Calculated properties

formula, space group, case, method, result, measured
orthorhombic bismuth manganite, -, "double counting: fixed, bands: pbesol, kelvin: 600", "PBEsol+DMFT at 600 K with a fixed double counting, paramagnetic", "paramagnetic DMFT band gap 0.0 eV; maximum persistent local moment μ_loc (one Cartesian component, paramagnetic DMFT) 3.83 μB; largest DMFT instantaneous on-site magnetic moment (z component) 3.984 μB", "BiMnO3 (monoclinic distorted perovskite, C2/c): band gap 0.9 eV (powder, soft X-ray emission and absorption)"
Ca₂Fe₃RuSi₄, "P1, triclinic", "double counting: fixed, bands: r2scan, kelvin: 600", "r2SCAN+DMFT at 600 K with a fixed double counting, paramagnetic", "paramagnetic DMFT band gap 0.0 eV; maximum persistent local moment μ_loc (one Cartesian component, paramagnetic DMFT) 0.99 μB; largest DMFT instantaneous on-site magnetic moment (z component) 1.94 μB", -
γ-titanium aluminide, -, "j: 0.0, double counting: fixed, bands: pbesol, kelvin: 600", "PBEsol+DMFT at 600 K with J = 0 eV and a fixed double counting, paramagnetic", "paramagnetic DMFT band gap 0.0 eV; m*/m_band (DMFT) 1.18; DMFT Sommerfeld coefficient per mole of formula units 4.7 mJ/(mol K²); maximum persistent local moment μ_loc (one Cartesian component, paramagnetic DMFT) 0.13 μB; largest DMFT instantaneous on-site magnetic moment (z component) 1.48 μB", "TiAl (phase not stated): band gap 0 eV (metallic, no gap)"
Li₂O₆SnV₂, "Pnma, orthorhombic", "u: 8.0, double counting: following, bands: pbesol, kelvin: 600", "PBEsol+DMFT at 600 K with U = 8 eV, paramagnetic", "paramagnetic DMFT band gap 1.7 eV; maximum persistent local moment μ_loc (one Cartesian component, paramagnetic DMFT) 1.95 μB; largest DMFT instantaneous on-site magnetic moment (z component) 2.13 μB", -
Co₂Fe₂GeSnTi₂, "P4mm, tetragonal", "double counting: fixed, bands: pbesol, kelvin: 600", "PBEsol+DMFT at 600 K with a fixed double counting, paramagnetic", "paramagnetic DMFT band gap 0.0 eV; m*/m_band (DMFT) 1.91; DMFT Sommerfeld coefficient per mole of formula units 40.2 mJ/(mol K²); maximum persistent local moment μ_loc (one Cartesian component, paramagnetic DMFT) 0.52 μB; largest DMFT instantaneous on-site magnetic moment (z component) 1.75 μB", -
NbMnSi, P-62m, "double counting: fixed, bands: pbesol, kelvin: 600", "PBEsol+DMFT at 600 K with a fixed double counting, paramagnetic", "paramagnetic DMFT band gap 0.0 eV; m*/m_band (DMFT) 2.28; DMFT Sommerfeld coefficient per mole of formula units 19.2 mJ/(mol K²); maximum persistent local moment μ_loc (one Cartesian component, paramagnetic DMFT) 1.07 μB; largest DMFT instantaneous on-site magnetic moment (z component) 2.21 μB", -
Hf₃Pd₄Sn₄V, "P-43m, cubic", "double counting: fixed, bands: pbesol, kelvin: 600", "PBEsol+DMFT at 600 K with a fixed double counting, paramagnetic", "paramagnetic DMFT band gap 0.0 eV; m*/m_band (DMFT) 2.41; DMFT Sommerfeld coefficient per mole of formula units 60.2 mJ/(mol K²); maximum persistent local moment μ_loc (one Cartesian component, paramagnetic DMFT) 1.77 μB; largest DMFT instantaneous on-site magnetic moment (z component) 2.55 μB", -
MnRu₃, "P6₃/mmc, hexagonal", "double counting: fixed, bands: pbesol, kelvin: 600", "PBEsol+DMFT at 600 K with a fixed double counting, paramagnetic", "paramagnetic DMFT band gap 0.0 eV; m*/m_band (DMFT) 1.58; DMFT Sommerfeld coefficient per mole of formula units 15.6 mJ/(mol K²); maximum persistent local moment μ_loc (one Cartesian component, paramagnetic DMFT) 0.98 μB; largest DMFT instantaneous on-site magnetic moment (z component) 2.42 μB", -